Simulation summary

crystal, space group, system, theory, remark, result, experiment
Pb7O4(BO3)Br3, C2/c, -, MS2, -, volume 21.3 Å^3/atom, "volume = 21.17 Å³/atom (293 K, diffraction)"
Fe2Rh5Pd, I4/mmm, -, r2SCAN, -, magnetisation μ0M 0.91 T; spin polarization at the Fermi level -4 %, -
LaNi₅Sn, "P6₃/mmc, #194", "neutral tin monovacancy (VSn), Sn-rich", r2SCAN, ends as Ni on Sn's site beside a vacancy of Ni, unrelaxed defect formation energy 3.02 eV; change in net magnetic moment 0.7 Bohr magnetons, -
Nb₃P, "P4₂/n, #86", -, r2SCAN, -, ΔEf -0.73 eV atom⁻¹, -